r2SCAN predicts that monoclinic BaAlH4I (C2/m) has a calculated E_g of 3.5 eV. r2SCAN+U predicts that ferrobustamite (Ca5FeSi6O18) (at 600 K) has a κ_L ∥ a (within one 100 nm grain) of 2.7 W/(m K), an intragrain lattice thermal conductivity along b for a grain size of 100 nm of 1.6 W/(m K) and a phonon thermal conductivity in the c direction inside one 100 nm grain of 1.8 W/(m K). HSE06 + spin-orbit coupling gives hole-type charge carriers in α-strontium phosphate a thermopower S with 1e+18 carriers/cm³ at 900 K of 830 uV/K, a thermopower S with 1e+19 carriers/cm³ at 900 K of 632 uV/K, a thermopower S with 1e+20 carriers/cm³ at 900 K of 434 uV/K and a thermopower S with 1e+21 carriers/cm³ at 900 K of 239 uV/K. PET-OMAD-S (machine-learned potential) predicts that orthorhombic Pb3ZnSTeSe2 (Amm2) has a formation energy of -0.4 eV per atom. r2SCAN gives tetragonal La2Rh2Sn (P4/mbm) an ε_1 at 633 nm of -3.0 and a dielectric loss factor ε″ at 633 nm wavelength of 17. PBEsol predicts that HfRuRhIn (P-43m) (+3% biaxial strain in the (111) plane) has a volume of 17 Å3/atom. r2SCAN predicts that CsCl-type IrGa has a modulus of rigidity (G) of 69 GPa and an E-modulus of 190 GPa. r2SCAN gives KZr(HPO4)(PO4) (P2/c) an elastic modulus c46 of -10.5 GPa. r2SCAN predicts that orthorhombic TiWP2 (Imm2) has an elastic modulus c11 of 361 GPa, an elastic modulus c12 of 161 GPa, an elastic modulus c13 of 123 GPa, an elastic modulus c22 of 345 GPa, an elastic modulus c23 of 119 GPa and an elastic modulus c33 of 279 GPa. r2SCAN+rVV10 predicts that monoclinic C4H13Cl2N5O2 (C2/c) has a Cl NQCC (absolute value) of 2.52 MHz and a highest Cl NQR frequency of 1.34 MHz. SCAN predicts that monoclinic Ti3C2 (C2/m) has a density of states N(E) averaged over approximately E_F ± 0.2 eV of 0.404 states/eV per atom. r2SCAN predicts that antifluorite magnesium silicide has a ν (Hill average) of 0.161, a longitudinal sound speed in the polycrystalline material of 7.982 km/s, a polycrystalline shear wave velocity of 5.074 km/s and an elastic-constant Debye temperature T_D of 601.0 K. As measured, it has a Poisson's ratio of 0.18 and a Debye temperature of 570 K (from elastic constants, resonant ultrasound). r2SCAN gives Zr2Ru (I4/mmm) an ε″ (interband, 0.5 eV) of 79, an ε″ (interband, 0.75 eV) of 46, an ε″ (interband, 1 eV) of 25, an ε″ (interband, 1.25 eV) of 20, an ε″ (interband, 1.5 eV) of 20 and an ε″ (interband, 2 eV) of 25. r2SCAN + spin-orbit coupling predicts that n-type conduction in rhombohedral BaCa6V4O17 (R-3m) (remark: The electrons are so heavy that they may hop rather than move in bands, which the calculation assumes) has a thermopower S with 1e+18 carriers/cm³ at 900 K of -866 uV/K, a thermopower S with 1e+19 carriers/cm³ at 900 K of -667 uV/K, a thermopower S with 1e+20 carriers/cm³ at 900 K of -469 uV/K and a thermopower S with 1e+21 carriers/cm³ at 900 K of -268 uV/K. r2SCAN predicts that rhombohedral Sc4CoPd2Ag (R-3m) has a 4d-projected electron count per Ag site in the occupied bands of 9.7 and an occupied Ag 4d band centre relative to E_F of -5.61 eV. HSE06 predicts that substitutional Cr on the Al site (Cr_Al) in cubic Bi3Al5O12 (Ia-3d) (site 24d at 0.38 0 0.25) has a (+3/+2) charge transition level above the VBM of 0.40 eV, a (+3/+2) charge transition level below the CBM of 3.96 eV, a (+2/+1) charge transition level above the VBM of 0.78 eV, a (+2/+1) charge transition level below the CBM of 3.58 eV, a (+1/0) charge transition level above the VBM of 2.10 eV and a (+1/0) charge transition level below the CBM of 2.26 eV.